Calculated properties

Compound, Symmetry, System, Method, Remark, Result, lab value
orthorhombic Ti3HfN2, "Amm2, no. 38", -, PBE, -, density of states N(E) averaged over approximately EF ± 0.2 eV 0.482 states/eV per atom, -
tetragonal ZnPb2Se2Te, "I4/mmm, no. 139", on the lattice of Pb2SnSe2Te, r2SCAN, -, density of states N(E) averaged over approximately EF ± 0.2 eV 0.243 states/eV per atom, -
rhombohedral RuTa, "R-3m, no. 166", -, PBE, -, density of states N(E) averaged over approximately EF ± 0.2 eV 1.085 states/eV per atom; ⟨vF⟩ 4.769 10⁵ m/s, -
rocksalt InTe, -, at 6 GPa, r2SCAN, -, density of states N(E) averaged over approximately EF ± 0.2 eV 0.413 states/eV per atom; ⟨vF⟩ 10.79 10⁵ m/s; intraband plasma frequency ωp (isotropic average) 7.265 eV; direction-averaged resistivity scaling figure of merit (ρ0λ) 11.30 10⁻¹⁶ Ω m², -
trigonal Pb2NbCGe2, "P3m1, no. 156", -, r2SCAN, -, density of states N(E) averaged over approximately EF ± 0.2 eV 0.479 states/eV per atom, -
CrB-type NbB, "Cmcm, no. 63", -, PBEsol, -, density of states N(E) averaged over approximately EF ± 0.2 eV 0.236 states/eV per atom; ⟨vF⟩ 5.930 10⁵ m/s; intraband plasma frequency ωp (isotropic average) 4.851 eV; direction-averaged resistivity scaling figure of merit (ρ0λ) 14.06 10⁻¹⁶ Ω m², -
cubic Ba, "Im-3m, no. 229", at 3 GPa, revPBE, doubtful, density of states N(E) averaged over approximately EF ± 0.2 eV 1.161 states/eV per atom, -
hcp Cd, "P63/mmc, no. 194", -, revPBE+D3(BJ), -, "density of states N(E) averaged over approximately EF ± 0.2 eV 0.246 states/eV per atom; ⟨vF⟩ 13.13 10⁵ m/s; intraband plasma frequency ωp (isotropic average) 8.019 eV; in-plane Drude plasma frequency 7.615 eV; ħω_p,c 8.770 eV; direction-averaged resistivity scaling figure of merit (ρ0λ) 11.95 10⁻¹⁶ Ω m²", -
LaRu2Ge2, I4/mmm, -2% biaxial strain in the (110) plane, PBEsol, -, density of states N(E) averaged over approximately EF ± 0.2 eV 0.456 states/eV per atom; E_strained − E_unstrained 12.65 meV atom⁻¹; average in-plane stress (tensile positive) -5.681 GPa, -
tetragonal AlCuRu2, "I-4m2, no. 119", on the lattice of Ag2CuAl, AM05, -, density of states N(E) averaged over approximately EF ± 0.2 eV 1.053 states/eV per atom; ⟨vF⟩ 2.275 10⁵ m/s, -
fcc Ir, "Fm-3m, no. 225", -1.5% biaxial strain in the (001) plane, WC, -, "density of states N(E) averaged over approximately EF ± 0.2 eV 0.874 states/eV per atom; ⟨vF⟩ 8.188 10⁵ m/s; intraband plasma frequency ωp (isotropic average) 10.97 eV; in-plane Drude plasma frequency 10.89 eV; ħω_p,c 11.15 eV; direction-averaged resistivity scaling figure of merit (ρ0λ) 3.609 10⁻¹⁶ Ω m²", "Ir (Fm-3m): product of resistivity and mean free path = 3.8 10⁻¹⁶ Ω m² (film, 295 K, by Fuchs' model, Fuchs-Sondheimer fit of resistivity against thickness)"
tetragonal Ge2SiC, "P-4m2, no. 115", -1.5% biaxial strain in the (001) plane, r2SCAN, -, density of states N(E) averaged over approximately EF ± 0.2 eV 0.046 states/eV per atom; E_strained − E_unstrained 5.456 meV atom⁻¹; average in-plane stress (tensile positive) -3.546 GPa, -
SnSTe, -, "nanosheet, two layers, parallel, Te over S", r2SCAN+rVV10, -, density of states N(E) averaged over approximately EF ± 0.2 eV 0.302 states/eV per atom; bilayer E_bind per unit area 0.172 J/m2, -
gamma-VH2, "Fm-3m, no. 225", -, r2SCAN, -, density of states N(E) averaged over approximately EF ± 0.2 eV 0.461 states/eV per atom; ⟨vF⟩ 3.531 10⁵ m/s; intraband plasma frequency ωp (isotropic average) 5.138 eV; direction-averaged resistivity scaling figure of merit (ρ0λ) 7.095 10⁻¹⁶ Ω m², -
tetragonal Ni2CaGe2, "I4/mmm, no. 139", -, PW91, -, density of states N(E) averaged over approximately EF ± 0.2 eV 0.612 states/eV per atom, -
tetragonal FeLiP, "P4/nmm, no. 129", -, PBEsol, -, density of states N(E) averaged over approximately EF ± 0.2 eV 0.517 states/eV per atom, -